Simulation summary

With DFT-r2SCAN, we obtain for TiNbCo2 in P4/mmm an energy above the hull (EAH) of 8 meV/atom, a crystal binding energy relative to isolated atoms of 5.40 eV atom⁻¹, a total DOS at the Fermi energy of 0.67 per eV per atom, a γ_band of 6.32 mJ/(mol K²) and a volumetric mass density of 7.68 g cm⁻³.
Calculations on Co5Al in P-62m (-1% biaxial strain in the (0001) plane) with PBEsol+DMFT yield a Sommerfeld coefficient γ of 62.46 mJ/(mol K²).
With r2SCAN+rVV10, we obtain for Sc2SbTe in R3m an energy above the hull (EAH) of 92 meV/atom, a crystal binding energy relative to isolated atoms of 4.63 eV atom⁻¹, a total DOS at the Fermi energy of 0.76 per eV per atom, a γ_band of 7.16 mJ/(mol K²), a volumetric mass density of 5.53 g cm⁻³ and a SOC-corrected formation energy of -1.190 eV atom⁻¹.
Calculations on MnSbTe in P21/c with r2SCAN+rVV10 yield an energy above the hull (EAH) of 122 meV/atom, a crystal binding energy relative to isolated atoms of 3.18 eV atom⁻¹, a total DOS at the Fermi energy of 0.25 per eV per atom, a γ_band of 1.80 mJ/(mol K²), a volumetric mass density of 6.34 g cm⁻³ and a SOC-corrected formation energy of -0.253 eV atom⁻¹.
Calculations on MgNi9Al2 in P4/mmm with DFT-r2SCAN yield an energy above the hull (EAH) of 32 meV/atom, a crystal binding energy relative to isolated atoms of 4.52 eV atom⁻¹, a total DOS at the Fermi energy of 0.49 per eV per atom, a γ_band of 14.0 mJ/(mol K²) and a volumetric mass density of 7.49 g cm⁻³.
With DFT-r2SCAN, we obtain for La3Cu3Si in C2/m an energy above the hull (EAH) of 55 meV/atom, a crystal binding energy relative to isolated atoms of 4.36 eV atom⁻¹, a total DOS at the Fermi energy of 0.66 per eV per atom, a γ_band of 10.85 mJ/(mol K²) and a volumetric mass density of 6.33 g cm⁻³.
Calculations on Y2Pd9Sb in P4/mmm with DFT-r2SCAN yield an energy above the hull (EAH) of 12 meV/atom, a crystal binding energy relative to isolated atoms of 4.69 eV atom⁻¹, a total DOS at the Fermi energy of 0.17 per eV per atom, a γ_band of 4.9 mJ/(mol K²), a volumetric mass density of 10.33 g cm⁻³ and a SOC-corrected formation energy of -0.713 eV atom⁻¹.
With r2SCAN+rVV10, we obtain for Cs2PdSb2 in Cmcm a phonon entropy Sph(50 K) of 71.5 J/(mol K), a phonon entropy Sph(100 K) of 137.5 J/(mol K), a phonon entropy Sph(200 K) of 217.0 J/(mol K), a phonon entropy Sph(298 K) of 265.5 J/(mol K), a phonon entropy Sph(600 K) of 352.0 J/(mol K) and a phonon entropy Sph(1000 K) of 415.5 J/(mol K).
Calculations on Au4Ga4Sn3 in Immm with DFT-r2SCAN yield an energy above the hull (EAH) of 101 meV/atom, a crystal binding energy relative to isolated atoms of 3.24 eV atom⁻¹, a total DOS at the Fermi energy of 0.39 per eV per atom, a γ_band of 10.1 mJ/(mol K²), a volumetric mass density of 10.6 g cm⁻³ and a SOC-corrected formation energy of -0.088 eV atom⁻¹.
Calculations on LaCoRhAs2 in P4/nmm with DFT-r2SCAN yield an energy above the hull (EAH) of 82 meV/atom, a crystal binding energy relative to isolated atoms of 4.84 eV atom⁻¹, a total DOS at the Fermi energy of 0.51 per eV per atom, a γ_band of 6.00 mJ/(mol K²) and a volumetric mass density of 8.34 g cm⁻³.
With r2SCAN+U, we obtain for Ag2NiO3 in P-3m1 an energy above the hull (EAH) of 127 meV/atom, a total DOS at the Fermi energy of 0.37 per eV per atom, a γ_band of 5.22 mJ/(mol K²) and a volumetric mass density of 7.96 g cm⁻³.
Measurements on CaPd2As2 (I4/mmm) find a Sommerfeld coefficient of 6.5 mJ/(mol K²) (from 0.45 to 4.5 K, from the normal-state heat capacity, on a single crystal). Calculations on CaPd2As2 in P4/nmm with DFT-r2SCAN yield an energy above the hull (EAH) of 35 meV/atom, a crystal binding energy relative to isolated atoms of 3.98 eV atom⁻¹, a total DOS at the Fermi energy of 0.40 per eV per atom, a γ_band of 4.65 mJ/(mol K²) and a volumetric mass density of 7.00 g cm⁻³.
With DFT-r2SCAN, we obtain for W0.67B0.33 glass (remark: a learned potential made the glass) a D(EF) of 0.43 per eV per atom and an unrenormalised electronic heat capacity coefficient of 1.2 ×10⁻⁴ k_B/K per atom.
Calculations on Y2PdCuAl4 in Amm2 with DFT-r2SCAN yield an energy above the hull (EAH) of 7 meV/atom, a crystal binding energy relative to isolated atoms of 4.50 eV atom⁻¹, a total DOS at the Fermi energy of 0.26 per eV per atom, a γ_band of 4.80 mJ/(mol K²) and a volumetric mass density of 5.11 g cm⁻³.
With PBEsol+DMFT, we obtain for Ru2CoNi in R-3m a Sommerfeld coefficient γ of 21.244 mJ/(mol K²).
Calculations on GdZn12 in I4/mmm with DFT-r2SCAN yield an energy above the hull (EAH) of 6 meV/atom, a crystal binding energy relative to isolated atoms of 1.88 eV atom⁻¹, a total DOS at the Fermi energy of 0.18 per eV per atom, a γ_band of 5.5 mJ/(mol K²) and a volumetric mass density of 7.93 g cm⁻³.
Calculations on Fe4CoGa5 in P4/mmm with PBEsol+DMFT yield a Sommerfeld coefficient γ of 53.98 mJ/(mol K²).
With DFT-r2SCAN, we obtain for SrRh2H8 in Cmmm an energy above the hull (EAH) of 69 meV/atom, a crystal binding energy relative to isolated atoms of 3.13 eV atom⁻¹, a total DOS at the Fermi energy of 0.08 per eV per atom, a γ_band of 2.0 mJ/(mol K²) and a volumetric mass density of 5.64 g cm⁻³.
Calculations on Ti5MoRu4 in P4/mmm with PBEsol+DMFT yield a Sommerfeld coefficient γ of 14.07 mJ/(mol K²).
Calculations on Sc5ZrZn4 in P4/mmm with DFT-r2SCAN yield an energy above the hull (EAH) of 18 meV/atom, a crystal binding energy relative to isolated atoms of 3.49 eV atom⁻¹, a total DOS at the Fermi energy of 0.86 per eV per atom, a γ_band of 20.4 mJ/(mol K²) and a volumetric mass density of 4.89 g cm⁻³.
With DFT-r2SCAN, we obtain for Ti10Ge7 in P-31m an energy above the hull (EAH) of 5 meV/atom, a crystal binding energy relative to isolated atoms of 5.09 eV atom⁻¹, a total DOS at the Fermi energy of 0.52 per eV per atom, a γ_band of 20.6 mJ/(mol K²) and a volumetric mass density of 6.05 g cm⁻³.
Calculations on TaPt2 in Cmcm with DFT-r2SCAN yield a phonon entropy Sph(50 K) of 18.0 J/(mol K), a phonon entropy Sph(100 K) of 51.0 J/(mol K), a phonon entropy Sph(200 K) of 96.3 J/(mol K), a phonon entropy Sph(298 K) of 125.1 J/(mol K), a phonon entropy Sph(600 K) of 176.7 J/(mol K) and a phonon entropy Sph(1000 K) of 214.5 J/(mol K).
With DFT-r2SCAN, we obtain for AcCrOTe2 in C2/m an energy above the hull (EAH) of 17 meV/atom, a crystal binding energy relative to isolated atoms of 4.73 eV atom⁻¹, a total DOS at the Fermi energy of 0.14 per eV per atom, a γ_band of 1.60 mJ/(mol K²), a volumetric mass density of 7.68 g cm⁻³ and a SOC-corrected formation energy of -1.847 eV atom⁻¹.
Calculations on YbAl2Ge2 in P-3m1 with DFT-r2SCAN yield an energy above the hull (EAH) of 0.0 meV/atom, a crystal binding energy relative to isolated atoms of 3.89 eV atom⁻¹, a total DOS at the Fermi energy of 0.36 per eV per atom, a γ_band of 4.20 mJ/(mol K²), a volumetric mass density of 5.94 g cm⁻³ and a SOC-corrected formation energy of -0.497 eV atom⁻¹.